Calculated properties

PBE force theorem, mean field run on tetragonal MnCo₂Zn₂ [No. 92], transition: Curie finished: mean-field T_C from force-theorem exchange parameters = 1057 K
GGA-PBE run on Rb2NaFeF6 [Fm-3m] finished: formation energy per atom = -2.62 eV atom⁻¹
MACE-MPA-0 (machine-learned potential) run on cubic lithium iodide, -1% strain applied along the [001] axis finished: frequency of the lowest Γ-point optical mode (negative values denote imaginary frequencies) = 75.93 cm⁻¹
r²SCAN run on trigonal magnesium antimonate [No. 162] finished: magnetic moment = 0.00 μB per atom
r²SCAN+rVV10 run on orthorhombic Zr₂IBr₂Cl₃ [No. 38] finished: formation energy per atom = -1.76 eV atom⁻¹
GGA-PBE run on rhombohedral Li₃In₂ [No. 166] finished: theoretical VBM–CBM gap = 0.00 eV
r²SCAN run on MnB4 [Pnnm] finished: maximum magnetic moment on an individual atom = 0.74 μB, spontaneous magnetization = 0.00 T, absolute value of the spin polarization at E_F = 0.0 %, ferromagnetic stabilization energy relative to the lowest competing magnetic order = -15 meV per magnetic atom
r²SCAN run on hexagonal CaNi₂Ga₃ [No. 191] finished: formation energy per atom = -0.45 eV atom⁻¹
r²SCAN run on tetragonal Ti₈CoNi₉Sn₈ [No. 111] finished: V/N = 16.2 Å³ per atom
r²SCAN+rVV10 run on orthorhombic CsCu₅S₃ [No. 51] finished: magnetic moment = 0.00 μB per atom
GGA-PBEsol run on MgZnSSe [P3m1], -1.5% biaxial strain in the (0001) plane finished: lattice constant a = 3.908 Å, c lattice constant = 6.644 Å, density = 3.792 g/cm3, mean nearest-neighbour distance = 2.403 Å, shortest Se–neighbor distance in the first coordination shell = 2.429 Å, longest Se–neighbour distance in the first coordination sphere = 2.488 Å
HSE06, of the electrons alone, at long wavelengths run on cubic FrMgF₃ [No. 221] finished: n_max − n_min = 0.000, optical refractive index = 1.570
rev-vdW-DF2 run on Ga2SeS [R3m] finished: frequency of the lowest Γ-point optical mode (negative values denote imaginary frequencies) = 62.95 cm⁻¹, directionally averaged lattice thermal conductivity κ_L at 300 K = 15.30 W/(m K), in-plane (⊥ c) lattice thermal conductivity at 300 K = 22.03 W/(m K), κ_L along the c axis at 300 K = 1.840 W/(m K), isotropic average of the lattice thermal conductivity tensor at 300 K in the absence of isotopic disorder = 16.03 W/(m K)
r²SCAN+rVV10 run on cubic germanium tetrabromide [No. 217] finished: density = 3.32 g/cm3, ΔE vs. competing phases = 39 meV/atom, cohesive energy E_c = 2.63 eV atom⁻¹
PET-OMat-S (machine-learned potential) run on wurtzite ZnSe [P63mc], at 1 GPa finished: V/N = 23.2 Å³ per atom; vs experiment: ZnSe (P63mc) at ambient pressure: volume 22.39 Å³/atom (diffraction)
revPBE run on L12 Pt₃Sn, at a pressure of 4 GPa finished: mean density of states in a window of roughly ±0.2 eV centred on E_F = 0.287 states/eV per atom, average Fermi velocity = 3.183 10⁵ m/s
r²SCAN run on monoclinic LiCu(BF₄)F₂ [No. 12] finished: density = 2.58 g/cm3, ΔE vs. competing phases = 46 meV/atom, cohesive energy E_c = 4.56 eV atom⁻¹
r²SCAN, for the best-conducting or the mean polarisation run on β1-Cu3Al [Fm-3m] finished: lowest plasmon energy for the electric field along the most conductive direction or averaged over directions = 2.46 eV
r²SCAN run on MS2-lithium monoboride finished: density = 1.29 g/cm3, ΔE vs. competing phases = 41 meV/atom, cohesive energy E_c = 4.08 eV atom⁻¹, density of states at the Fermi level = 0.15 per eV per atom
r²SCAN run on monoclinic lithium nickel oxide [No. 12] finished: formation energy per atom = -1.55 eV atom⁻¹; vs experiment: LiNiO2 (R-3m): formation enthalpy -593.2 kJ/mol, or -1.537 eV/atom (powder, 298 K, high-temperature oxide melt drop solution calorimetry)
r²SCAN run on tetragonal CsGdTe₄ [No. 125] finished: modulus of rigidity = 16.2 GPa, elastic modulus (E) = 41 GPa
r²SCAN+rVV10 run on MgCuP [Pnma] finished: maximum eigenvalue of the hole effective-mass tensor = 2.97 mₑ, splitting between the top two valence bands at the VBM = 0.17 eV, smallest splitting between the lowest and next conduction bands near the conduction band minimum = 0.86 eV, minimum splitting between the top two valence bands near the VBM = 0.09 eV, absolute CBM offset between spin channels = 0.00 eV, splitting between the spin-up and spin-down valence band maxima = 0.00 eV
GGA-PBEsol run on rhombohedral GaScIn₂N₄ [No. 166] finished: electron effective mass m* = 0.29 mₑ
HSE run on monoclinic LiMoO₃(OH)·H₂O [No. 4] finished: theoretical min. direct gap = 3.96 eV
rev-vdW-DF2 run on Th2SiI2 [P-3m1] finished: V/N = 34.2 Å³ per atom
GGA-PBE run on hexagonal magnesium hydroxychloride [No. 186] finished: density = 2.38 g/cm3, ΔE vs. competing phases = -18 meV/atom, cohesive energy E_c = 3.89 eV atom⁻¹
r²SCAN+D3 run on monoclinic antimony trifluoride [No. 11] finished: theoretical min. direct gap = 5.52 eV
r²SCAN run on Pt2CuAg [P4/mmm] finished: frequency of the lowest Γ-point optical mode (negative values denote imaginary frequencies) = 91.20 cm⁻¹
PBE0 run on BAs [F-43m], on the lattice of BP finished: theoretical VBM–CBM gap = 2.42 eV; vs experiment: unstrained BAs (cubic, F-43m): band gap 1.81 eV
GGA-PBEsol run on monoclinic ordered Mg₀.₇₅Zn₀.₂₅O [No. 12], (001) plane strained biaxially by -3.6%, remaining dimensions unchanged finished: electron effective mass m* = 0.34 mₑ
GGA-PBE run on monoclinic GaAl₅P₆ [No. 8], Hᵢ[0] defect, supercell size: 36 atoms finished: displacement d_max of the most displaced host atom = 0.475 Å
r²SCAN+rVV10 run on tetragonal KPb₂Br₅ [No. 140] finished: density = 5.75 g/cm3, ΔE vs. competing phases = -15 meV/atom, cohesive energy E_c = 3.12 eV atom⁻¹; vs experiment: KPb2Br5 (monoclinic, P21/c): density 5.619 g/cm³